| crystal | symmetry | system | theory | remark | result | measured |
|---|---|---|---|---|---|---|
| tetragonal Co2SnU2 | P4/mbm | - | r²SCAN | - | theoretical band gap 0.00 eV | - |
| zinc-blende indium phosphide | F-43m | defect pair of a Be dopant on an In site and a C dopant on a P site | HSE | Be_In–C_P(+3) has rearranged away from the named sites | binding energy (positive if they attract) (Be_In(-1) + C_P(-1) + 5 h⁺ → Be_In–C_P(+3)) 0.84 eV | - |
| trigonal PdSc3Zn2 | P-3m1 | - | r²SCAN | - | states at the Fermi level per eV per atom of its element (Sc 3d) 0.85; states at the Fermi level per eV per atom of its element (Pd 4d) 0.19; states at the Fermi level per eV per atom of its element (Zn 3d) 0.014 | - |
| tetragonal Ag4Se5Te | I4/m | - | r²SCAN | - | spin polarisation of the current, negative for the minority spin 0.00 %; lowest plasma frequency of any direction 3.41 eV; highest plasma frequency of any direction 4.92 eV; resistivity times mean free path 17.6 10⁻¹⁶ Ω m²; resistivity times mean free path, along the best axis 12.0 10⁻¹⁶ Ω m²; resistivity times mean free path, along the worst axis 23.1 10⁻¹⁶ Ω m² | - |
| cubic HfZn | Pm-3m | - | r²SCAN | - | interband ε2 (0.5 eV) 39; interband ε2 (0.75 eV) 35; interband ε2 (1 eV) 29; interband ε2 (1.25 eV) 23; interband ε2 (1.5 eV) 28; interband ε2 (2 eV) 27 | - |
| orthorhombic CoNpS3Tl | Cmcm | - | r²SCAN | - | energy above hull 19 meV/atom; cohesive energy 4.52 eV/atom; density 6.88 g/cm³; formation energy with spin-orbit coupling -1.145 eV/atom | - |
| rhombohedral MoN2Ni | R3m | double counting: fixed, bands: r2scan, kelvin: 600 | r2SCAN+DMFT at 600 K with a fixed double counting, paramagnetic | - | paramagnet's gap by DMFT 0.0 eV; paramagnet's largest lasting local moment along one axis by DMFT 1.33 μB; largest instantaneous local moment along one axis by DMFT 1.66 μB | - |
| interface of AlAsSb (12.5% Sb) with Ge, (110) orientation, at the in-plane lattice constant of GaAs | - | - | HSE06 + SOC | - | hole barrier from the first layer into the second -0.952 eV; theoretical first layer's gap 1.599 eV; theoretical second layer's gap 0.711 eV | - |
| orthorhombic CoFeNi4Ta2 | Cmmm | - | HSE | doubtful: the cell isn't fully relaxed | energy of formation -0.18 eV/atom | - |
| tetragonal Al4Ge2NiSr2 | I4/mmm | - | r²SCAN | - | electrons per atom (filled shells, Ge 4p) 3.6; band centre from the Fermi level (filled shells, Ge 4p) -2.89 eV | - |
| tetragonal AgLaSb2 | P4/nmm | - | r2SCAN+rVV10 | - | density 7.70 g/cm³ | - |
| triclinic C22H16CoN14S2 | P-1 | - | r2SCAN+rVV10 | - | bulk modulus 19 GPa | - |
| orthorhombic Rb2Te3 | Pnma | O dopant on a Te site, 4c site (0.24, 0.25, 0.78) | r2SCAN+rVV10 with HSE06 band edges | further charges may be stable | zero phonon line (hole capture at charge -2) 0.99 eV; relaxation energy (hole capture at charge -2) 0.37 eV; mean phonon energy (hole capture at charge -2) 10 meV; lower bound on the Huang Rhys factor (hole capture at charge -2) 37.9; classical barrier to nonradiative capture (hole capture at charge -2) 0.26 eV; emission peak if radiative (hole capture at charge -2) 0.62 eV | - |
| monoclinic Hf4Se9SnTe | Cm | neutral Sn-on-Hf antisite (site 1 of 4), relative to the pure elements, supercell of 30 atoms | rVV10 | - | defect formation energy 3.16 eV | - |
| hexagonal Ga2PdPtTi2 | P-6m2 | under an applied pressure of 12 GPa | GGA-PBEsol | - | lowest optical phonon at the zone centre (negative if imaginary) 67.12 cm⁻¹ | - |
| orthorhombic Ga4Rh2Sc5 | Pbam | - | r²SCAN | - | density 5.91 g/cm³; energy above competing phases 29 meV/atom; cohesive energy 4.66 eV/atom; states at Fermi level 0.53 per eV per atom | - |
| triclinic AuH6RbSi | P1 | - | r2SCAN shifted to the HSE06 gap | - | refractive index at long wavelengths 1.79; electronic permittivity 3.22; refractive index at 589 nm 1.84; birefringence at long wavelengths 0.072; birefringence at 589 nm 0.075; Abbe number 22 | - |
| rhombohedral CrO6Sr3Y | R-3c | - | r2SCAN+U | - | Neel temperature 7.3 K; mean field temperature 16 K; Curie Weiss temperature -19 K; magnon bandwidth 2.8 meV; fastest magnon speed 2.3 km/s; slowest magnon speed 0.63 km/s | - |
| (111) B2 RuZr surface | Pm-3m | terminated by half a plane of Ru over Zr | r²SCAN | - | work function 3.61 eV | - |
| tetragonal Cr3IrV4 | P4/mmm | - | r²SCAN | - | Curie temperature 1360 K; mean field temperature 1950 K; Curie Weiss temperature -4540 K; magnon bandwidth 843 meV | - |
| spinel zinc gallate | Fd-3m | temperature: 300 | HSE | - | lattice thermal conductivity along c at 300 K by the Boltzmann equation in HSE06 23.40 W/(m K) | thermal conductivity 22.13 W/(m K) (spinel, single crystal, 298 K) |
| α-gallium oxide | - | - | r²SCAN | - | shear modulus 104 GPa; Young's modulus 271 GPa | Ga2O3 (C2/m): shear modulus 79.9 GPa (single crystal, resonant ultrasound spectroscopy); Ga2O3 (R-3c): Young's modulus 283.4 GPa (film, (0001) face, nanoindentation) |
| monoclinic Mg2O8Ta2V | C2/c | - | r2SCAN+U | - | electron density of states mass 8.4 m_e; effective density of conduction states at 300 K 6.1e+20 per cm³; distance to the next conduction band of its spin 0.00 eV; hole mass 14 m_e; hole density of states mass 16 m_e; effective density of valence states at 300 K 1.6e+21 per cm³ | - |
| monoclinic Ge3Se4Sr | Pm | - | r2SCAN+rVV10 and r2SCAN | - | mean longitudinal polar phonon 18 meV | - |
| trigonal CaF6VZn | P312 | using the SrVZnF6 cell parameters | TASK | - | net moment 0.33 μB/atom | - |
| L12 MnNi3 | Pm-3m | +2% uniaxial strain along [001] | HISS | - | largest spin moment on one atom 4.068 μB | unstrained MnNi3 (Pm-3m): ordered moment 3.2 μB (for Mn, ordered alloy) |
| K2S2O6 | P321 | - | r²SCAN | - | nearest neighbours (S–O) 1.46 Å; nearest neighbours (K–O) 2.74 Å | - |
| orthorhombic Ba3O4Pt | Pmm2 | - | r²SCAN | - | net moment 0.00 μB/atom | - |
| P-42_1m BaS3(001)/I4/mmm Cs2HgO2(001) | - | - | r2SCAN+rVV10 | - | work of separation 0.166 J/m²; shortest distance across 3.68 Å; interface dipole 1.47 eV | - |
| CuPdF4 | P21/c | (001) surface | r²SCAN | - | surface ionization energy 6.87 eV | - |
| monoclinic Rb3Sc2Se6U | C2/m | - | r2SCAN+rVV10 | - | energy above hull 12 meV/atom; cohesive energy 4.53 eV/atom; density 5.09 g/cm³ | - |
| Ba2Pd4PtSn3 | P-4m2 | - | r²SCAN | - | width of hyperbolic range 0.00 eV; mean interband ε2 from 800 to 2500 nm 27 | - |